First-principles data

crystal  symmetry  system  measured  theory  remark  result
ScMn2Co2Ni2SnSb2  I-4m2, no. 119  -  -  DFT-r2SCAN  -  E_form -0.4 eV/atom
LaCo3Zn2  P6/mmm, no. 191  -  -  DFT-r2SCAN  -  ratio of absorption cross-section to particle volume for a small sphere suspended in water at wavelengths of 400 to 700 nm 17 μm²/μm³; ratio of absorption cross-section to particle volume for a small sphere suspended in water at wavelengths of 700 to 1350 nm 5.7 μm²/μm³
sodium ferrate(IV)  P-1, no. 2  (001) surface plane, Na termination above O, from the bulk band edges  -  r2SCAN+U  -  surface electron affinity χ 2.8 eV
KSrSiTe3  C2/m  (001) surface  -  DFT-r2SCAN  may be polar  E_surf 0.6 J/m²
K4Na2Pd(HIO6)2·8H2O  P-1, no. 2  -  -  DFT-r2SCAN  -  ΔE_hull 0.0 meV per atom; cohesive energy per atom 3.50 eV/atom; mass density 2.96 g/cm3; formation energy with SOC -1.132 eV/atom
chalcopyrite silver aluminum selenide  -  -1.6% uniaxial strain parallel to [110]  unstrained AgAlSe2 (I-42d): volume 23.83 Å³/atom (diffraction)  WC  -  V/N 24 Å3/atom
YZrCo  P21/m, no. 11  -  -  DFT-r2SCAN  -  net magnetization 0.0 μ_B/atom
Ag2VF7  C2/c, no. 15  -  -  DFT-r2SCAN  -  energy offset between the first and second valence bands 0.27 eV
Gd3Si5 on SiGe(001)  -  -  -  r2SCAN with HSE06 band edges  4f levels left out  n-SBH 0.36 eV; p-SBH 0.67 eV
Ag2Au4Al  Cmmm, no. 65  -  -  DFT-r2SCAN  -  bulk resistivity times mean free path along the axis where the product is largest 18.0 ×10⁻¹⁶ Ω m²
Ba3Cu2Ga3  C2/m  -  -  DFT-r2SCAN  -  imaginary part of the interband dielectric function at 0.5 eV 61; imaginary part of the interband dielectric function at 0.75 eV 41; imaginary part of the interband dielectric function at 1 eV 27; imaginary part of the interband dielectric function at 1.25 eV 23; imaginary part of the interband dielectric function at 1.5 eV 18; imaginary part of the interband dielectric function at 2 eV 14
AuCuBr6  R-3, no. 148  -  -  rev-vdW-DF2  -  softest optical mode frequency at q = 0 (negative if unstable) 41.86 1/cm
Sr2CuO2At  R-3m  neutral Cu-on-At antisite, 42-atom cell, from the pure elements  -  PET-MAD-S 1.6 (machine-learned potential)  -  defect formation enthalpy ΔH_f 4.2 eV
SrLa2Ag3  P4/mmm, no. 123  -  -  DFT-r2SCAN  -  density of states at the Fermi energy 0.79 per eV per atom
Li7Nb8O24  P1  -  -  DFT-r2SCAN  -  effective mass m_n* for electrons 2° away from the a axis 33 m₀
CaCu2Al2  I4/mmm, no. 139  -  -  DFT-r2SCAN  -  plasma frequency ω_p 6.44 eV; v_F,rms 7.91 ×10⁵ m/s; product of resistivity and mean free path 9.97 ×10⁻¹⁶ Ω m²; minimum unscreened plasma frequency 6.33 eV; maximum plasma energy ħω_p 6.65 eV; ρλ product along the best axis 9.78 ×10⁻¹⁶ Ω m²